DFT results

Formula	Symmetry	System	Method	Remark	Result	measured
DyCoSn2	P-1, triclinic	-	DFT (r2SCAN)	-	average QTAIM atomic volume of Dy 18.2 Å3; average QTAIM atomic volume of Co 16.9 Å3; average QTAIM atomic volume of Sn 26.2 Å3	-
amorphous Hf53W28Ge12Ti7 oxide	-	-	r²SCAN with HSE06's shift	a learned potential made the glass	theoretical Eg (Tauc) 4.10 eV; n (λ = 633 nm) 2.003	-
Fe5Rh	C2/m	(100) surface, 8.6 Å film	DFT (r2SCAN)	-	surface formation energy 2.5 J/m^2	-
AcAl12	I4/mmm, tetragonal	(111)-oriented surface	DFT (r2SCAN)	-	workfunction 3.7 eV	-
Mg2HgZnSe4	I-42m, tetragonal	Mg-on-Zn antisite (MgZn), at the allowed chemical potentials that minimize its formation energy	r²SCAN+rVV10 with HSE06 band edges	-	formation energy (EF = Eg/2) 0.01 eV	-
InPS4	I-4, tetragonal	Mn at the In position (MnIn), at the allowed chemical potentials that minimize its formation energy	r²SCAN with HSE06 band edges	-	ΔEf(q = -1) with the Fermi energy at the VBM 1.84 eV; ΔEf(q = -2) with the Fermi energy at the VBM 5.73 eV	-
PdPt2Sb2	R-3m, rhombohedral	+2% axial strain in the [1-100] direction	DFT (r2SCAN)	without LO-TO splitting	highest Γ-point phonon frequency 180 1/cm	-
P4/nmm Ba2OTe(001) on Fddd Sc2S3(001)	-	-	r²SCAN+rVV10	-	work of separation 0.73 J/m^2; closest atomic contact across the interface 3.05 Å; dipole potential step across the interface -1.06 eV	-
RhPt2Cu8	C2/m, monoclinic	-	DFT (r2SCAN)	-	CIELAB lightness 83; CIELAB a* 1; CIELAB b* 5; CIELAB chroma 5	-
Ti2Nb2MoNi	P4mm, tetragonal	+3% (110) biaxial strain	hybrid DFT (HSE06)	-	theoretical electronic band gap 0.0 eV	-
Na2PtSe2	Cmc21	interstitial Pt	r²SCAN with HSE06 band edges	further charges may be stable	zero-phonon energy for electron capture at a centre of charge +1 1.25 eV; E_rel (e⁻ capture at q = +1) 0.19 eV; ⟨ħω⟩ (e⁻ capture, initial q = +1) 17 meV; lower limit on the Huang–Rhys factor for electron capture by a center of charge +1 11.2; classical nonradiative multiphonon (NMP) barrier for electron capture in charge state +1 1.44 eV; peak emission energy Eem for electron capture at charge +1 (if radiative) 1.05 eV	-
InSn2VCl8	P-1, triclinic	-	r²SCAN+U+rVV10	-	hole effective mass at 15° from the normal to the ab plane 1.3 m_0; hole effective mass at 7° from [110] 6.8 m_0; hole effective mass at 13° from [1−10] 21 m_0	-
La6In5Ga	Cmmm, orthorhombic	-	DFT (r2SCAN)	-	CIELAB lightness 83; CIELAB a* -5; CIELAB b* 2; CIELAB chroma 5	-
C17H13FO4S	P-1, triclinic	-	r²SCAN+rVV10 shifted to the HSE06 gap	-	long-wavelength limit of the optical refractive index n∞ 1.91; ε_inf 3.64; 589 nm refractive index 2.04; birefringence Δn at long wavelengths 0.612; 589 nm birefringence 0.846; optical absorption edge at 1 μm⁻¹ (direct transitions only) 2.97 eV	-
Ba3Cr2O8	C2	-	r²SCAN+U	-	ratio of bulk to shear moduli (K/G) 2.25; longitudinal acoustic velocity 4.89 km s⁻¹; shear sound velocity 2.58 km s⁻¹; mean sound speed 2.89 km s⁻¹; Debye temperature TD 343 K; theoretical minimum κL 0.89 W/(m·K)	-
KAg3Cl4	I-42m	-	r²SCAN+rVV10 shifted to the HSE06 gap	-	long-wavelength limit of the optical refractive index n∞ 1.92; ε_inf 3.70; 589 nm refractive index 1.98; birefringence Δn at long wavelengths 0.146; 589 nm birefringence 0.167; optical absorption edge at 1 μm⁻¹ (direct transitions only) 3.31 eV	-
Sc4H11F	Cm, monoclinic	-	DFT-PBEsol	-	frequency of the lowest Γ-point optical mode (negative values denote imaginary frequencies) 126.5 1/cm	-
Nb5C4O2	P-3m1, trigonal	-	DFT (r2SCAN)	-	density 7.09 g/cc; atomisation energy per atom 7.36 eV/atom; Fermi-level density of states 0.386 per eV per atom	-
TiPtSi	F-43m	-	hybrid DFT (HSE06)	-	ε_inf 15.0; index of refraction 3.87; birefringence δ 0.000; sub-bandgap reflectance 0.347; electronic polarizability αe 9.92 Å³ per formula unit	-
V3Fe5	R32, rhombohedral	keeping the Mn3Fe5 lattice	DFT (r2SCAN)	doubtful	frequency of the lowest Γ-point optical mode (negative values denote imaginary frequencies) 129.6 1/cm	-
FePt2Rh	I-4m2	-	vdW-DF-cx	-	magnetization M 0.9 μB per atom	-
Ba2CaAg6	P6/mmm, hexagonal	-	DFT (r2SCAN)	-	abs. cross section per particle volume (small sphere in water, 400–700 nm) 34 μm²/μm³; abs. cross section per particle volume (small sphere in water, 700–1350 nm) 7.9 μm²/μm³	-
zinc-blende GaP	F-43m, cubic	vacancy–N defect pair (VP–NP)	DFT (r2SCAN)	N_P–v_P can rearrange into a lower defect	metastable charge-state transition level (3+/2+) referenced to the VBM -0.02 eV; metastable charge-state transition level (2+/+) referenced to the VBM -0.16 eV; metastable charge-state transition level (+/0) referenced to the VBM 0.86 eV; metastable charge-state transition level (0/-) referenced to the VBM 0.79 eV; metastable charge-state transition level (-/2-) referenced to the VBM 1.64 eV	-
ordered Ge0.125Si0.875O2	P3_121, trigonal	neutral O vacancy (VO), Wyckoff position 6c at (0.06, 0.85, 0.28), O-rich limit	DFT (r2SCAN)	-	formation energy before relaxation 5.48 eV; change in total magnetic moment 0.0 Bohr magnetons	-
6H-perovskite Ba3CoSb2O9	-	-	hybrid DFT (HSE06)	-	maximum absolute local magnetic moment on Co (atomic-sphere integration) 2.65 Bohr magnetons	ordered moment 1.35 μB (6-layer polytype, for Co, 2.3 K, powder neutron diffraction)
Ca5MnBr12	C2/m	-	r²SCAN+U+rVV10	-	m(Mn) 4.59 Bohr magnetons	-
Zr2N2Se	P6_3/mmc, hexagonal	-	hybrid DFT (HSE06)	-	enthalpy of formation -1.8 eV/atom	-
BiRhSbO6	P-31c	-	DFT (r2SCAN)	has imaginary modes; without LO-TO splitting	highest Γ-point phonon frequency 638 1/cm	-
C3BrN	P2_1/m, monoclinic	pressure: 2 GPa	HSE06+D3	-	frequency of the lowest Γ-point optical mode (negative values denote imaginary frequencies) 41.80 1/cm	-
beta-Ga2Se3	Cc, monoclinic	Nb at the Ga position (NbGa) (site 2 of 2), 1 of 12 replaced	SevenNet-0 (machine-learned potential)	-	substitution energy E_sub 0.3 eV	-
TiIrGa	P-62m, hexagonal	193Ir Mössbauer spectrum	DFT (r2SCAN)	-	average isomer shift relative to Ir metal 0.70 mm/s	-
Ce5NpN6	C2/m	-	DFT (r2SCAN)	-	shortest Np–N distance 2.45 Å; shortest Ce–N distance 2.52 Å	-